Simulation summary

Q: What does HSE06+D3 give for CsNO<sub>3</sub> [Pmmn, no. 59]?
A: The volume is 17.4 A^3/atom.
When CsNO3 (P31) is measured, the volume is 18.00 Å³/atom (diffraction).

Task: estimate the r²SCAN result for Sr<sub>2</sub>Cu<sub>4</sub>AgAs<sub>3</sub> [P-4m2, no. 115].
Answer: volume 18.7 A^3/atom

Q: What does r²SCAN give for Ti<sub>2</sub>CuAg [P4mm, no. 99]?
A: The volume is 15.5 A^3/atom.

Task: estimate the r²SCAN result for Hf2NiIr [P21/m].
Answer: volume 17.1 A^3/atom

Q: What does r²SCAN give for RhIr [I4<sub>1</sub>/amd, no. 141]?
A: The volume is 13.9 A^3/atom.

Q: What does r²SCAN+rVV10 give for NaTl<sub>2</sub>HoI<sub>6</sub> [R3, no. 146]?
A: The volume is 41.2 A^3/atom.

Task: estimate the PET-OMat-S+D3(BJ) (machine-learned potential) result for InAlP<sub>2</sub> [R3m, no. 160] (+3% biaxial strain in the (11-20) plane).
Answer: volume 23.7 A^3/atom

Q: What does PET-OMat-S (machine-learned potential) give for Sc<sub>4</sub>CuAuAg<sub>6</sub> [I4mm, no. 107]?
A: The volume is 18.5 A^3/atom.

Task: estimate the HSEsol result for HfTaWMo [Pmmm, no. 47].
Answer: volume 17.0 A^3/atom

Q: What does HSE06 give for BeCu<sub>2</sub>GeS<sub>4</sub> [I-4, no. 82]?
A: The volume is 17.3 A^3/atom.

Task: estimate the r²SCAN result for WRu<sub>2</sub>Zn [Fm-3m, no. 225].
Answer: volume 14.0 A^3/atom

Task: estimate the r²SCAN result for Fr<sub>3</sub>La(AsO<sub>4</sub>)<sub>2</sub> [P-3m1, no. 164].
Answer: volume 20.9 A^3/atom

Q: What does PBEsol give for Rh<sub>2</sub>CoNiAl<sub>4</sub> [R-3m, no. 166]?
A: The volume is 12.4 A^3/atom.

Q: What does HSE06 give for Ge<sub>2</sub>SiO<sub>6</sub> [Ibam, no. 72]?
A: The volume is 15.5 A^3/atom.

Task: estimate the r²SCAN result for Ca<sub>5</sub>Ga<sub>2</sub>As [I4/mcm, no. 140].
Answer: volume 27.6 A^3/atom

Q: What does r²SCAN give for YAu<sub>2</sub>ZnGa<sub>2</sub> [P-3m1, no. 164]?
A: The volume is 18.6 A^3/atom.

Task: estimate the PBEsol result for CaLaN<sub>4</sub> [C2, no. 5].
Answer: volume 13.5 A^3/atom

Q: What does HISS give for KAu<sub>2</sub>PSe<sub>4</sub> [I222, no. 23] (at 1.5 GPa)?
A: The volume is 26.8 A^3/atom.

Task: estimate the r²SCAN+rVV10 result for Hg<sub>3</sub>MoO<sub>4</sub> [C2/c, no. 15].
Answer: volume 18.4 A^3/atom

Q: What does PBEsol give for GaAlNP [R3m] (-1% biaxial strain in the (0001) plane)?
A: The volume is 15.2 A^3/atom.

Task: estimate the PBEsol result for MgAlB<sub>4</sub> [P6/mmm, no. 191].
Answer: volume 8.9 A^3/atom

Q: What does r²SCAN+U give for Ca<sub>2</sub>NpF<sub>8</sub> [I4/mmm, no. 139]?
A: The volume is 14.9 A^3/atom.

Task: estimate the r²SCAN result for NbVCo [Cmcm, no. 63].
Answer: volume 13.8 A^3/atom

Task: estimate the HSEsol result for Ba2ZnUO6 [Fm-3m].
Answer: volume 14.3 A^3/atom

Q: What does r²SCAN give for Li<sub>3</sub>Sr<sub>2</sub>Ge<sub>5</sub> [Ibam, no. 72]?
A: The volume is 20.7 A^3/atom.

Task: estimate the r²SCAN+rVV10 result for Cs2SnAs2Te6 [P-3].
Answer: volume 39.2 A^3/atom

Q: What does r²SCAN give for Y2GeWO8 [I-4]?
A: The volume is 11.9 A^3/atom.

Task: estimate the r²SCAN+SOC result for ZnZr<sub>3</sub> [Pmm2, no. 25].
Answer: volume 21.0 A^3/atom

Q: What does r²SCAN give for YRuIn [P-62m, no. 189]?
A: The volume is 21.1 A^3/atom.

Task: estimate the r²SCAN+rVV10 result for Tl3Er2YSe6 [C2/m].
Answer: volume 28.1 A^3/atom

Task: estimate the HSE06 result for Mg<sub>3</sub>Y<sub>2</sub>Co<sub>2</sub> [P2/m, no. 10].
Answer: volume 21.4 A^3/atom

Task: estimate the r²SCAN+D3(BJ) result for Mo2S3Te [Pm].
Answer: volume 19.9 A^3/atom